Experimental results

compound, source, conventional cell volume
"FeSi (fersilicite, P213, Z = 4)", lab-measured, "89.92 Å³, or 11.24 Å³ per atom"
"BaZrO3 (cubic perovskite, Pm-3m, Z = 1, 295 K, powder XRD)", lab-measured, "73.54 Å³, or 14.71 Å³ per atom"
"Lu4NiMg (F-43m, Z = 16, X-ray diffraction)", lab-measured, "2388 Å³, or 24.88 Å³ per atom"
"Ho (α, hP2, P63/mmc, 2 atoms per cell, 298 K)", lab-measured, "62.28 Å³, or 31.14 Å³ per atom"
"CeSn3 (L1_2, Pm-3m, Z = 1)", lab-measured, "104.5 Å³, or 26.12 Å³ per atom"
"HgS (cinnabar, P3121, 6 atoms per cell)", lab-measured, "141.5 Å³, or 23.58 Å³ per atom"
"NaTiS2 (R-3m, hexagonal axes, 12 atoms per cell, diffraction)", lab-measured, "214.5 Å³, or 17.87 Å³ per atom"
"Cr3P (Fe3P type, I-4, Z = 8)", lab-measured, "382.6 Å³, or 11.96 Å³ per atom"
"TiCo2O4 (H1_1 (spinel type), Fd-3m, Z = 8, diffraction)", lab-measured, "601.2 Å³, or 10.74 Å³ per atom"
"CsSmMnSe3 (Cmcm, Z = 4, single crystal, 153 K, single-crystal X-ray diffraction)", lab-measured, "751.7 Å³, or 31.32 Å³ per atom"
"SrBr2 (P4/n, Z = 10, diffraction)", lab-measured, "962.3 Å³, or 32.08 Å³ per atom"
"Th2N2S (P-3m1, Z = 1, X-ray diffraction)", lab-measured, "96.27 Å³, or 19.25 Å³ per atom"